{"compound": "ordered SiS₀.₅Se₁.₅", "space_group": "No. 8", "method": "GLLB-SC", "computed band gap [eV]": 3.96}
{"compound": "Na₈SnO₆", "space_group": "No. 185", "method": "HSE06", "computed band gap [eV]": 2.56}
{"compound": "Ru₂IrPt₂Au₂", "space_group": "No. 139", "method": "r²SCAN", "computed band gap [eV]": 0.00}
{"compound": "MgIn₂SnN₄", "space_group": "No. 121", "method": "HSE06", "computed band gap [eV]": 1.31}
{"compound": "monoclinic aluminium niobate(1 1 0) slab", "system": "film 7.2 angstroms in thickness", "method": "HSE06", "computed band gap [eV]": 5.41}
{"compound": "GaInO₃", "space_group": "No. 10", "lab value": "GaInO3 (β-Ga2O3 type, C2/m): band gap 3.3 eV (approximate)", "method": "GAM", "computed band gap [eV]": 0.55}
{"compound": "MgCd2Zn2S5", "space_group": "R3m", "method": "HSE06", "computed band gap [eV]": 2.72}
{"compound": "C₆H₇Br₂NO", "space_group": "No. 14", "method": "HSE06", "computed band gap [eV]": 5.13}
{"compound": "(In₀.₆₂₅Gd₀.₃₇₅)₂O₃", "space_group": "No. 206", "system": "statistically disordered mixed crystal", "method": "HSE06", "computed band gap [eV]": 3.36}
{"compound": "TlI-type AgCl", "space_group": "Cmcm", "lab value": "AgCl (rock-salt, Fm-3m): band gap 3.2 eV (300 K, indirect)", "method": "r²SCAN", "computed band gap [eV]": 1.01}
{"compound": "KNa2TlBr3Cl", "space_group": "Pm", "method": "HSE03", "computed band gap [eV]": 4.24}
{"compound": "RbBaFe2Cl8", "space_group": "C2/m", "method": "HSE06", "computed band gap [eV]": 0.00}
{"compound": "Sr₂NpHfO₆", "space_group": "No. 12", "method": "HSE06", "computed band gap [eV]": 3.77}
{"compound": "Y₂ScN₃", "space_group": "No. 71", "method": "HSE06", "computed band gap [eV]": 1.02}
{"compound": "ordered GaP₀.₂₅Sb₀.₇₅", "space_group": "No. 156", "system": "same cell size and shape as In₄PSb₃", "method": "HSE06", "computed band gap [eV]": 0.00}
{"compound": "BiScIn₂O₆", "space_group": "No. 146", "method": "HSE06", "computed band gap [eV]": 3.81}
{"compound": "KLiCrO₄", "space_group": "No. 82", "method": "HSE06", "computed band gap [eV]": 4.60}
{"compound": "GeO2", "space_group": "I4/m", "lab value": "GeO2 (rutile, P42/mnm): band gap 4.68 eV (10 K, optical absorption)", "method": "r²SCAN", "computed band gap [eV]": 3.70}
{"compound": "LaCoH₆", "space_group": "No. 166", "system": "under biaxial strain of -1.5% in the (0001) plane", "method": "PBE0", "computed band gap [eV]": 3.80}
{"compound": "CeMgPdSi₂", "space_group": "No. 119", "method": "r²SCAN", "computed band gap [eV]": 0.00}
{"compound": "In₂SbBi", "space_group": "No. 122", "method": "LDA", "computed band gap [eV]": 0.00}
{"compound": "Ag₅MnCl₈", "space_group": "No. 82", "method": "HSE06", "computed band gap [eV]": 0.00}
{"compound": "Hf₂Fe₃Ni₄", "space_group": "No. 12", "method": "r²SCAN", "computed band gap [eV]": 0.00}
{"compound": "CeN", "space_group": "Fm-3m", "lab value": "band gap 0 eV (a metal, no gap)", "method": "r²SCANh", "computed band gap [eV]": 0.00}